formula	symmetry	theory	magnetization due to electron spin [T]	measured
Cr1 Mn1 O6 Y1	#163	r2SCAN with spin–orbit coupling	0.46	-
As2 Eu1 Ga2 O7	#155	r2SCAN with spin–orbit coupling	0.42	-
Fe8 Ir1 Nb3	#156	r2SCAN with spin–orbit coupling	1.33	-
Ni9ZnSi2	P4/mmm	r2SCAN with spin–orbit coupling	0.21	-
FeCo3	P21/m	r2SCAN with spin–orbit coupling	2.24	-
Cl6 K1 Ti2	#12	r2SCAN with spin–orbit coupling	0.14	-
murchisite (Cr5S6)	P-31c	r2SCAN with spin–orbit coupling	0.22	saturation moment per atom 0.05 μB (ordered NiAs type, maximum value, in ferrimagnetic state above 158 K)
CoNi2	Cmcm	r2SCAN with spin–orbit coupling	1.24	-
Co2 Ge1 Mn2 Si1	#26	r2SCAN with spin–orbit coupling	1.24	-
TiMnSn	P63/mmc	r2SCAN with spin–orbit coupling	0.47	-
NbNi5Pt2	Pbam	r2SCAN with spin–orbit coupling	0.25	-
Fe2 Mn1 V1	#216	r2SCAN with spin–orbit coupling	1.26	-
Cu2 Ni9 V1	#123	r2SCAN with spin–orbit coupling	0.31	-
B2 VFe	-	r2SCAN with spin–orbit coupling	0.37	net moment 0.41 μB/atom (roughly)
Cr1 Si2 Ti2	#127	r2SCAN with spin–orbit coupling	0.09	-
Ir1 Ni2 Pt3	#65	r2SCAN with spin–orbit coupling	0.37	-
Ni1 Pd12 Zn3	#123	r2SCAN with spin–orbit coupling	0.11	-